Computed values

## Li2ZnSnS4 [P-42c]
SOGGA11-X results
computed band gap: 5.14 eV
measured: Li2ZnSnS4 (Pc): band gap 2.87 eV (powder, diffuse reflectance)

## Si–C–H glass (12 at.% Si, 55 at.% C and 33 at.% H, 2.372 g/cc)
r2SCAN+rVV10 results
remark: a learned potential made the glass; the glass is under strong stress; this method failed its lab check; its conductivities tend to be low
thermal conductivity at 100 K from Allen-Feldman theory: 0.396 W/(m K)
thermal conductivity at 150 K from Allen-Feldman theory: 0.632 W/(m K)
thermal conductivity at 200 K from Allen-Feldman theory: 0.822 W/(m K)
thermal conductivity at 250 K from Allen-Feldman theory: 0.971 W/(m K)
thermal conductivity at 400 K from Allen-Feldman theory: 1.26 W/(m K)
thermal conductivity at 500 K from Allen-Feldman theory: 1.36 W/(m K)

## SnSiF6 [#166]
r2SCAN, calibrated results
δ_IS(¹¹⁹Sn): 4.84 mm/s

## Sb2S2Se [R-3m]
r2SCAN+D3(BJ) results
remark: doubtful
directional harmonic mean hole mass ⟨1/m_h*⟩⁻¹: 0.803 m₀